First-principles data

ThHO (space group F-43m, No. 216) | r2SCAN+rVV10 | crystallographic density Dx: 9.67 g cm⁻³ | atomization energy per atom: 6.09 eV/atom | density of states at the Fermi energy: 0.584 per eV per atom
Sr2CaMgSi2 (space group P2_1/m, No. 11) | r2SCAN | crystallographic density Dx: 2.94 g cm⁻³ | energy relative to competing phases: 19 meV per atom | atomization energy per atom: 3.28 eV/atom
LiCrHfSe4 (space group P2/m, No. 10) | r2SCAN | mean atomic volume: 22.2 Å3/atom
CsCrO2 (space group I-42d, No. 122) | r2SCAN | formation energy from the elements: -1.89 eV/atom
wurtzite zinc sulphide (space group P6_3mc, No. 186), -2% (11-20) biaxial strain | PBEsol | hole eff. mass (directional harmonic avg.): 0.439 m₀ | shear modulus (VRH average): 33.09 GPa | Hill-averaged Young's modulus: 88.08 GPa | strain energy Es: 7.555 meV per atom | mean in-plane stress σ∥ (positive = tensile): -2.721 GPa; vs measured: unstrained ZnS (P63mc): hole mass = 1.4 m_e (along c, top), shear modulus = 33.3 GPa (single crystal), Young's modulus = 87.3 GPa (single crystal)
Li2PtAg2 (space group R-3m) | r2SCAN | crystallographic density Dx: 9.22 g cm⁻³ | energy relative to competing phases: 49 meV per atom | atomization energy per atom: 3.21 eV/atom | density of states at the Fermi energy: 0.29 per eV per atom
LiY2CuGe2 (space group P2_1/m, No. 11) | r2SCAN | net spin moment: 0.00 μ_B/atom
Li7AsTe2 (space group Cmcm, No. 63) | r2SCAN+rVV10 | net spin moment: 0.00 μ_B/atom
LiBeN (space group P2_1/c, No. 14) | r2SCAN | incompressibility: 99 GPa
PbPdF4 (space group I4/mcm, No. 140) | r2SCAN+rVV10 | net spin moment: 0.00 μ_B/atom
half-Heusler TiPdGe | PET-OMat-S (machine-learned potential) | formation energy from the elements: -0.62 eV/atom
ferruccite (sodium fluoroborate) (space group Cmcm, No. 63) | r2SCAN | ε(0): 4.1
Pd2ZrAl(10-10) surface (space group P6_3/mmc, No. 194) | r2SCAN | vacuum work function: 4.20 eV
LuAu2 (space group I4/mmm, No. 139) | PBE | mean atomic volume: 20.4 Å3/atom
ReGa3 (space group Cmmm) | r2SCAN | crystallographic density Dx: 8.86 g cm⁻³ | energy relative to competing phases: 33 meV per atom | atomization energy per atom: 4.12 eV/atom | density of states at the Fermi energy: 0.14 per eV per atom
AuScO2 (space group P6_3/mmc, No. 194) | r2SCAN | mean atomic volume: 13.8 Å3/atom
Hf2TaB4N (space group P6_3/mmc, No. 194) | r2SCAN | shear modulus: 224 GPa | elastic modulus (E): 532 GPa
LiPGeO4 (space group I-4, No. 82), with the lattice vectors of LiBGeO4 | PBEsol | calculated bandgap: 2.38 eV
ZrB12 (zirconium dodecaboride) (space group Fm-3m, No. 225) | PBEsol | net spin moment: 0.00 μ_B/atom
ZnAl2Se4 (space group I-4) | PET-OMAD-S (machine-learned potential) (remark: without LO-TO splitting) | highest-frequency Γ mode without LO–TO splitting: 374 cm-1
NaMg2Se2Cl (space group Cmc2_1, No. 36) | r2SCAN | shear modulus: 10 GPa | elastic modulus (E): 27 GPa
rhombohedral germanium telluride | r2SCAN+rVV10 | crystallographic density Dx: 6.10 g cm⁻³; vs measured: density = 6.2 g/cm³ (rhombohedral, low-temperature, experimental density)
ThW2SiC (space group Cmcm, No. 63) | r2SCAN | calculated bandgap: 0.00 eV
HfZrMo2N4 (space group P4/mmm, No. 123) | TPSS | near-Fermi-level density of states (DOS, window half-width ≈ 0.2 eV): 0.647 states/eV per atom